According to rMS-RPBEl, Ba₃O₉Sc₂Zr (space group P3̄m1, #164) ((112̄0) in-plane biaxial strain of +3%) has a density of states within about 0.4 eV of the Fermi level of 0.794 states/eV per atom.
At the r2SCAN with spin–orbit coupling level, hole carriers in Au₃RbSe₂ (space group P3̄m1, #164) shows a highest power factor over relaxation time (with a coefficient of at least 100 microvolt per K, 300 K) of 5.8 ×10¹⁰ W/(m K² s).
According to r2SCAN meta-GGA, YPd12Sn3 (space group P4/mmm) has an electrons per atom (filled shells, Sn 5p) of 2.3 and a band centre from the Fermi level (filled shells, Sn 5p) of -4.34 eV.
At the r2SCAN with hybrid band edges level, the 4H-SiC–Zr₀.₆Be₀.₄O₁.₆ interface (remark: a learned potential made the glass) shows a hole barrier of 2.34 eV.
At the r2SCAN meta-GGA level, CuLa₂O₁₂Se₄ (space group P2₁/c, #14) shows an energy above hull of 0.0 meV/atom, a cohesive energy of 4.68 eV/atom and a density of 4.71 g/cm³.
At the r2SCAN+U level, Th9PuO20 (space group P-1) shows an energy above hull of 5 meV/atom and a density of 10.12 g/cm³.
At the r2SCAN meta-GGA level, CaF₁₁Hf₂ (space group Ibam, #72) shows a plasma frequency of 0.48 eV, a rms Fermi velocity of 0.40 ×10⁵ m/s, a resistivity times mean free path of 94.9 ×10⁻¹⁶ Ω m², a lowest plasma frequency of 0.42 eV, a highest plasma frequency of 0.51 eV and a resistivity times mean free path along best axis of 78.1 ×10⁻¹⁶ Ω m².
According to r2SCAN meta-GGA, Ag₆Al₂Ga₃ (space group R3̄m, #166) has an electrons per atom (filled shells, Ag 4d) of 9.8, a band centre from the Fermi level (filled shells, Ag 4d) of -5.37 eV, an electrons per atom (filled shells, Ga 4s) of 1.3, a band centre from the Fermi level (filled shells, Ga 4s) of -6.01 eV, an electrons per atom (filled shells, Ga 4p) of 2.2 and a band centre from the Fermi level (filled shells, Ga 4p) of -3.99 eV.
At the r2SCAN meta-GGA level, OsSm₃ (space group Pnma, #62) shows an elastic constant (C44) of 18.3 GPa, an elastic constant (C55) of 34.9 GPa and an elastic constant (C66) of 30.3 GPa.
According to TM, a tungsten-for-aluminum substitution (WAl) in chalcopyrite silver aluminum telluride (1 in every 8 substituted) (remark: doubtful) has a computed widest gap near the Fermi level of 0.456 eV. As measured, undoped AgAlTe2 (I-42d) has a band gap of 2.3 eV.
At the r2SCAN meta-GGA level, BiLaO₂S (space group P3m1, #156) shows an electronic permittivity of 6.59, an ionic permittivity of 28.8, a refractive index of 2.57, a birefringence of 0.006, a reflectance below the gap of 0.193 and an electronic polarisability of 14.9 Å³ per formula unit.
According to r2SCAN with HSE06 band edges, an oxygen-for-fluorine substitution (OF) in CuFSeSr (space group P4/nmm, #129) has a transition level above valence band (0/-1) of 0.11 eV and a transition level below conduction band (0/-1) of 2.38 eV.
According to r2SCAN+rVV10, B3 magnesium selenide (T/K = 300) has a cubic forces at classical thermal displacements percent of harmonic of 22, a four phonon percent of heat carrying phonons scattering of 17 and a tunnelling percent of conductivity of 1.
At the HSE06 with spin–orbit coupling level, PtSiZr (space group Pnma, #62) shows a undoped conductivity over relaxation time (300 K) of 20 ×10¹⁸ per Ω m s, a undoped conductivity over relaxation time (600 K) of 25 ×10¹⁸ per Ω m s and a undoped conductivity over relaxation time (900 K) of 31 ×10¹⁸ per Ω m s.
According to r2SCAN meta-GGA, MgPt₇ (space group Fm3̄m, #225) has a bulk modulus of 242 GPa.
At the r2SCAN+rVV10 level, NiSb₂(010) (Pnnm) on Al₂Ge₂O₇(111̄) (C2/c) shows a shortest distance across of 2.37 Å and an interface dipole of -0.387 eV.
At the r2SCAN+U level, FeO₆SbSn (space group P4₂nm, #102) shows a volume of 11 Å³/atom.
According to r2SCAN meta-GGA, Al₄CaO₈Sr (space group Imm2, #44) has a largest shear thickness coupling k2 of 7.6 %, a largest clamped film e31f of 0.87 C/m² and a largest harvesting figure of 8.1 GPa.
At the r2SCAN meta-GGA level, Al₃CoLa₃Sn₂ (101̄0) (space group P6̄2m, #189) (6.4 Å thick layer) (remark: doubtful) shows a density of states within about 0.2 eV of the Fermi level of 0.705 states/eV per atom.
At the MACE-MPA-0 (machine-learned potential) level, potassium lanthanum sulfide (space group R3̄m, #166) shows a volume of 30 Å³/atom. Measurements on it find a volume of 28.79 Å³/atom (300 K, diffraction).
According to r2SCAN meta-GGA, Ag₂MgSSe₃Si (space group Cm, #8) (T/K = 300) has a frequency below which heat is carried in 100 nm grains (50%) of 48 cm-1 and a frequency below which heat is carried in 100 nm grains (90%) of 154 cm-1.
According to r2SCAN+U, Ni3TeO6 (space group R3) has a largest spin moment within a sphere of 1.70 μB. In the lab, it shows an ordered moment of 1.93 μB (for Ni, 1.5 K, neutron powder diffraction).
According to HSE06 hybrid DFT, Cs₃Ge₄Li (space group Pnma, #62) has a computed least direct gap of 1.62 eV and a computed band gap with spin-orbit coupling of 1.62 eV.
At the r2SCAN with spin–orbit coupling level, CaGaSn (space group P6₃/mmc, #194) (remark: The undoped crystal's own electrons and holes change the coefficient by 10 μV/K or more up to 10²⁰ per cm³ at 300 K, up to 10²⁰ at 600 K and up to 10²¹ at 900 K, and the second set's often at heavier doping and lower temperature too. Those values, of which some even have their sign reversed, hang on the overlap, and on giving electrons and holes the same relaxation time. r2SCAN can close a real gap. HSE06 gives these bands no gap) shows a undoped Seebeck coefficient (a, 300 K) of -15 μV/K, a undoped Seebeck coefficient (a, 600 K) of -31 μV/K, a undoped Seebeck coefficient (a, 900 K) of -42 μV/K and a undoped Seebeck coefficient (c, 900 K) of -28 μV/K.
At the r2SCAN+rVV10 with HSE06 band edges level, Pd₂Si(112̄1) (P6̄2m) on a Zn₂PN₃(100) (Cmc2₁) substrate (remark: this method failed a lab check: a barrier's change between two metals on one substrate) shows an electron barrier of 2.02 eV and a hole barrier of 2.19 eV.
According to r2SCAN meta-GGA, the (10-1) surface of Zr2CoP (space group P21/m) (ending in 2 Zr over CoP) has a moment within spheres of topmost atoms (Co) of 0.12 μB.
According to HSE06 hybrid DFT, Au₂MgMnO₆ (space group C2/c, #15) has a sizes of the largest moments within atomic spheres (Mn) of 2.50 μB.
According to r2SCAN meta-GGA, GeSiSr₂ (space group P2₁/m, #11) has a unscreened plasma energy of free electrons of 2.41 eV, a least unscreened plasma energy over polarisations of 1.48 eV, a lowest plasmon of 11.98 eV, a sunlight absorbed by an opaque piece of 63 %, a daylight through a 10 nm film of 31 % and a width of hyperbolic range of 0.00 eV.
According to r2SCAN+rVV10, C₁₉H₂₀O (space group Cmc2₁, #36) has a mean Bader charge (C) of 0.03 e, a mean Bader charge (H) of 0.03 e and a mean Bader charge (O) of -1.20 e.
At the GW (G0W0@r2SCAN) level, GaIn₃Se₄ (space group R3m, #160) shows a computed band gap of 1.3 eV.
According to r2SCAN+U, cobalt trifluoride (space group P4/mbm, #127) has an electron density of states mass of 34 m_e, an effective density of conduction states at 300 K of 5e+21 per cm³, a distance to the next conduction band of its spin of 0.00 eV, a hole mass of 8.2 m_e, a hole density of states mass of 32 m_e and an effective density of valence states at 300 K of 4.6e+21 per cm³.
At the r2SCAN meta-GGA level, Ni3IrPt4 (space group I4/mmm) (remark: metallic, and in good metals electrons carry most of the heat) shows a bulk over shear modulus of 2.31, a longitudinal sound speed of 4.73 km/s, a transverse sound speed of 2.48 km/s, a mean sound speed of 2.77 km/s, a Debye temperature of 346 K and a minimum lattice thermal conductivity of 0.95 W/(m K).